Crystal	Symmetry	Case	observed	Method	Volume [Å³/atom]
MgGaF5	C2/c	-1.2% biaxial strain in the (100) plane	-	MACE-MPA-0 (machine-learned potential)	12.2
intermetallic Ti2FeNi9	P4/mmm	-	-	PET-OMat-S (machine-learned potential)	11.5
MnWB4 (manganese tungsten boride)	Immm	-	-	MACE-MPA-0 (machine-learned potential)	8.1
intermetallic NiLi6	R-3m	-	-	DFT-PBEsol	15.7
RbKPb2Sb2	Cm	-	-	hybrid DFT (HSE06)	39.8
In	Im-3m	-	In (I4/mmm): volume 26.02 Å³/atom (diffraction)	HSE03	27.2
intermetallic SrCaPdZn	R3m	-	-	r²SCAN+rVV10	30.4
HfMoN2 (hafnium molybdenum nitride)	P312	-	-	DFT (r2SCAN)	10.9
intermetallic Ru4FeAl3	P4/mmm	under uniaxial strain of -2.25% in the [001] direction	-	DFT-PBEsol	12.8
Sr3Ga3Ge2SbO14	P321	-	-	SG4	13.5
RbTlCuBr4	P21	-	-	r²SCAN+U+rVV10	31.3
BePb2SnTe4	P2/m	-	-	PET-MAD-S 1.6 (machine-learned potential)	30.3